r²SCAN run on LaTiNi2Ge2 [P-3m1], +3% biaxial strain in the (0001) plane finished: lattice parameter along the a axis = 4.232 Å, c-axis length = 6.957 Å, volumetric mass density = 6.916 g/cc, mean nearest-neighbour (NN) spacing = 2.622 Å, minimum distance from Ge to its nearest neighbors = 2.467 Å, maximum first-shell Ge–neighbour separation r_max = 2.827 Å
r²SCAN run on orthorhombic Sr₂Ni₂Si₅Ge [Amm2], at 2 GPa finished: lattice parameter along the a axis = 5.882 Å, cell parameter along the b axis = 5.892 Å, c-axis length = 9.804 Å, volumetric mass density = 4.943 g/cc, mean nearest-neighbour (NN) spacing = 2.474 Å, minimum distance from Si to its nearest neighbors = 2.300 Å
HSEsol run on β-palladium hydride finished: lattice parameter along the a axis = 4.053 Å [experimental value: a = 4.09 Å]
r²SCAN run on trigonal Ta₂TiSi₂C₅ [P3m1] finished: lattice parameter along the a axis = 3.241 Å, c-axis length = 13.63 Å, volumetric mass density = 7.042 g/cc, mean nearest-neighbour (NN) spacing = 1.977 Å, minimum distance from Ta to its nearest neighbors = 2.035 Å, maximum first-shell Ta–neighbour separation r_max = 2.090 Å
r²SCAN run on orthorhombic V₂Rh₃ [Immm], at 12 GPa finished: lattice parameter along the a axis = 2.685 Å, cell parameter along the b axis = 3.523 Å, c-axis length = 13.70 Å, volumetric mass density = 10.52 g/cc, mean nearest-neighbour (NN) spacing = 2.552 Å
r²SCAN+D3(BJ) run on dehydroxylated pyrophyllite (Al₂Si₄O₁₁), +0.75% uniaxial strain along [010] finished: lattice parameter along the a axis = 5.178 Å, cell parameter along the b axis = 5.225 Å, c-axis length = 9.376 Å, volumetric mass density = 2.604 g/cc, mean nearest-neighbour (NN) spacing = 1.629 Å, minimum distance from Si to its nearest neighbors = 1.609 Å [experimental value: Al2Si4O11 (P-1): a = 5.191 Å (powder X-ray diffraction, on the paper's own axes)]
r²SCAN run on orthorhombic molybdenum diphosphide (MoP₂) [Cmc2₁], cerium on the molybdenum site, 1 in 12 finished: lattice parameter along the a axis = 3.229 Å, cell parameter along the b axis = 11.31 Å, c-axis length = 5.036 Å, mean dopant–neighbour distance over the 7 closest atoms = 2.699 Å, ΔV_atom/V_atom = 3.846 %
r²SCAN run on tetragonal RuAl₂ [I4/mmm], titanium on the aluminum site, 1 in 18 finished: lattice parameter along the a axis = 3.120 Å, c-axis length = 8.533 Å, mean dopant–neighbour distance over the 14 closest atoms = 2.815 Å, ΔV_atom/V_atom = 0.906 %
r²SCAN run on tetragonal CrAu₆In [P4/mmm] (remark: not the ground state) finished: lattice parameter along the a axis = 4.170 Å, c-axis length = 8.170 Å
PBEsol run on CsNaZnS₂, (001) film, about 8 Å thick (on the ordered crystal's own axes) finished: lattice parameter along the a axis = 7.693 Å, cell parameter along the b axis = 12.15 Å, mean nearest-neighbour (NN) spacing = 2.577 Å, height difference Δz between the highest and lowest atoms = 7.129 Å
PBEsol run on CmS2 [P21/m] finished: lattice parameter along the a axis = 3.860 Å, cell parameter along the b axis = 3.844 Å, c-axis length = 7.907 Å, volumetric mass density = 8.808 g/cc, mean nearest-neighbour (NN) spacing = 2.786 Å, conventional-cell β = 90.17 degrees
r²SCANh run on rock-salt hafnium nitride [Fm-3m] finished: lattice parameter along the a axis = 4.519 Å [experimental value: a = 4.5 Å (NaCl type)]
r²SCAN run on monoclinic Si₁₁C₃ [Cm] finished: lattice parameter along the a axis = 6.084 Å, cell parameter along the b axis = 3.513 Å, c-axis length = 20.96 Å
r²SCAN run on V5Se4 [I4/m], Si substituting for V (12-fold site), 20% Si finished: lattice parameter along the a axis = 9.824 Å, c-axis length = 3.237 Å, mean dopant–neighbour distance over the 12 closest atoms = 2.616 Å, ΔV_atom/V_atom = 8.959 %
rev-vdW-DF2 run on triclinic P₄SeO₇ [P-1], at 4 GPa finished: lattice parameter along the a axis = 6.241 Å, cell parameter along the b axis = 6.867 Å, c-axis length = 7.709 Å, volumetric mass density = 3.292 g/cc, mean nearest-neighbour (NN) spacing = 1.624 Å, minimum distance from O to its nearest neighbors = 1.464 Å
HSEsol run on tetragonal Rh₂FeSn [I4/mmm] finished: lattice parameter along the a axis = 4.114 Å, c-axis length = 6.865 Å [experimental value: a = 4.15, c = 6.912 Å (tetragonally distorted Heusler, 293 K)]